DFT results

1. ScVN2 [P63/mmc]: HSE06 calculated least direct gap 0.59 eV
2. Ta2Ti2K4O11 [Cm]: r2SCAN+U density 4.78 g/cm³, energy above competing phases 50 meV/atom
3. KAu2Sn2 [P4/nmm]: r²SCAN width of the hyperbolic range of photon energy 0.00 eV, chroma C* 2, lightness L* 83, redness a* -2, yellowness b* 1, least plasma energy over polarisations 3.18 eV
4. famatinite Cu3SbS4 [I-42m], at 4 GPa: PBEsol (remark: doubtful) resistivity at 300 K 88.7 μΩ cm
5. LuBO3 [P21]: r2SCANh calculated band gap 6.59 eV
6. oldhamite (CaS): PBE+D3(BJ) energy of formation -2.36 eV per atom [expt.: formation enthalpy -480 kJ/mol (298 K)]
7. body-centered tetragonal In, +1.5% equibiaxial strain in (001): PBEsol resistivity at 300 K 8.8 μΩ cm [expt.: unstrained In (I4/mmm): resistivity 8.33 μΩ cm (273 K)]
8. Co2Tl5Cl10 [P2]: r2SCAN+U largest atomic moment 2.56 μB, magnetisation 0.11 T, lead of parallel spins over the best other order 8.8 meV per magnetic atom
9. B2 RbI: r2SCAN+rVV10 bulk modulus 16 GPa [expt.: bulk modulus 13.7 GPa (extrapolated to zero pressure, where this structure is unstable, at 300 K, by x-ray diffraction under compression, on a polycrystal)]
10. TiTaSi2 [P4/mmm]: MACE-MPA-0 (machine-learned potential) lowest optical phonon at the zone centre (negative if imaginary) 69.19 cm⁻¹
11. Ni2TlSe3 [R-3m]: r2SCAN+rVV10 static permittivity 26.3
12. Al3ZnCa2 [R-3m]: r2SCAN, from the optical spectrum plasma energy of the free electrons 6.04 eV
13. GaAlP2 [P-4m2]: PBEsol (remark: doubtful) lattice thermal conductivity along the c axis at 300 K 37.89 W/(m K)
14. K3CuO2I [P21/m]: r²SCAN energy of formation -1.24 eV per atom
15. SnSi2Ge3 [P3m1], ε = -1.5% along [1-100], all other strain components zero: PBEsol mean distance to the nearest neighbour 2.424 Å, shortest distance from Ge to its first shell of neighbours 2.392 Å, longest distance from Ge to its first shell of neighbours 2.628 Å
16. Ba2YbTaO6 [Fm-3m]: PBE net moment 0.10 μB per atom